Calculated properties

| formula | space group | system | method | result | observed |
|---|---|---|---|---|---|
| ordered K0.5Na0.5I | R-3m | (11-20)-oriented surface, 7.1 Å film | PET-MAD-S 1.6 (machine-learned potential) | surface energy 0.22 J/m2 | - |
| Mg2BeAs2 | P3m1 | - | r²SCAN+rVV10 | density 3.58 g/cm³; energy above competing phases 74 meV/atom; cohesive energy 3.27 eV/atom | - |
| Ag2In3 | P-3m1 | on the lattice of Pd2In3 | r2SCAN | resistivity times mean free path, ρλ (along c) 10.36 10⁻¹⁶ Ω m² | - |
| wolframite indium niobate | - | - | PBE | volume 12.5 Å³/atom | volume 11.96 Å³/atom (diffraction) |
| body-centered cubic molybdenum | - | +1.5% shear strain between [110] and [001] | r2SCAN | electron-phonon coupling constant λ 0.420; electrons' mean free path at 300 K 13.22 nm | unstrained Mo (bcc, Im-3m): electron–phonon coupling constant 0.41 (by McMillan's formula, from McMillan equation with mu* = 0.13) |
| LaScO3 (lanthanum scandate) | P3m1 | on the lattice of LaLuO3 | PBE0 | calculated smallest direct gap 6.029 eV | unstrained LaScO3 (Pnma): band gap 6.0 eV (onset of optical conductivity) |
| Ta2NbN3 | R32 | +2.4% biaxial strain in the (0001) plane | r2SCAN | lattice constant a 5.223 Å; lattice constant c 8.587 Å; density 12.20 g/cm³; mean distance to the nearest neighbour 2.246 Å; shortest distance from N to its first shell of neighbours 2.243 Å; longest distance from N to its first shell of neighbours 2.261 Å | - |
| K2NaSb | Cmcm | - | HSE06 | calculated band gap 0.83 eV | - |
| Y2Se3Br | Immm | - | r2SCAN | electrons' least distance to the next band, among the states near their edge 1.00 eV; holes' least distance to the next band, among the states near their edge 0.06 eV; electron mass in the lightest direction within the layers in r2SCAN 0.13 mₑ; ratio of the heaviest to the lightest electron mass within the layers in r2SCAN 323.7 | - |
| sphalerite-type cadmium telluride | - | -2% biaxial strain in the (001) plane | PBEsol | density 5.908 g/cm³; mean distance to the nearest neighbour 2.799 Å; shortest distance from Te to its first shell of neighbours 2.799 Å; longest distance from Te to its first shell of neighbours 2.799 Å; strain normal to the (001) plane 2.667 % | unstrained CdTe (cubic, F-43m): density 5.86 g/cm³ |
| Cd2HgSe3 | I-4m2 | - | PET-OMAD-S (machine-learned potential) | bulk modulus 51 GPa | - |
| RhCuTi2 | P4/mmm | - | PBEsol | density 7.675 g/cm³; mean distance to the nearest neighbour 2.635 Å; lattice constant a 2.995 Å; lattice constant c 6.322 Å; mean distance from the Ti site to its 8 nearest neighbours 2.643 Å | - |